Simulation summary

Compound, Symmetry, System, Method, Remark, Result, measured
ilmenite sodium niobate, -, -, r2SCAN+rVV10, -, shear elastic modulus 45 GPa; Young's modulus (Y) 117 GPa, -
rock-salt scandium nitride, "Fm3̄m, No. 225", -, PET-OMAD-S (machine-learned potential), -, "ν_H 0.170; longitudinal wave speed c_L in a polycrystal 9.634 km/s; speed of sound (shear waves, polycrystal) 6.075 km/s; elastic-constant Debye temperature T_D 891.4 K", Debye temperature = 721 K
LuTcB₄, "P6/mmm, No. 191", -, DFT (r2SCAN), -, magnetic moment 0.20 Bohr magnetons per atom, -
TiFeBC, Cmcm, -, DFT (r2SCAN), -, bulk elastic modulus 220 GPa, -
Mg₃Sb₂ (magnesium antimonide), "P3̄m1, No. 164", "ε_[112̄0] = -0.5%, uniaxial", PET-MAD-S 1.6+D3(BJ) (machine-learned potential), without LO-TO splitting, highest phonon wavenumber at q = 0 (without LO–TO splitting) 256 cm^-1, -
KB₂PO₆, "Pna2₁, No. 33", -, DFT (r2SCAN), -, high-frequency dielectric constant 2.26, -
K₃BF₆, "Fm3̄m, No. 225", -, r2SCAN+rVV10, -, calculated density 2.99 g cm⁻³; formation energy with respect to competing phases 297 meV/atom; cohesive energy 4.30 eV atom⁻¹, -
alpha′-Ag3In, Pm-3m, -0.5% biaxial strain in the (001) plane, MACE-MPA-0 (machine-learned potential), -, lowest q = 0 optical phonon frequency ν_opt (minus sign if imaginary) 81.16 cm^-1, -
Sr₃Fe₂O₅Cl₂, "I4/mmm, No. 139", "double counting: following, kelvin: 600", "PBEsol+DMFT at 600 K, paramagnetic", -, DMFT bandgap E_g in the PM phase 2.6 eV; largest PM-state long-lived site magnetic moment along one axis calculated with DMFT 4.6 μB; largest single-axis instantaneous local moment from dynamical mean-field theory 4.67 μB, Sr3Fe2O5Cl2 (I4/mmm): band gap = 2.2 eV (ellipsometry)
Ca₆NiZn₃, "Immm, No. 71", -, DFT (r2SCAN), -, calculated density 2.99 g cm⁻³; formation energy with respect to competing phases 30 meV/atom; cohesive energy 2.30 eV atom⁻¹; total density of states (TDOS) at E_F 0.72 per eV per atom, -
RbV2HSe2, P4/mmm, -, DFT (r2SCAN), -, theoretical direct band gap 0.79 eV, -
LiGaO₂ (lithium gallate), "I4̄2d, No. 122", -, hybrid DFT (HSE06), -, volume per atom 10.8 A^3/atom, LiGaO2 (Pna21): volume = 10.75 Å³/atom (diffraction)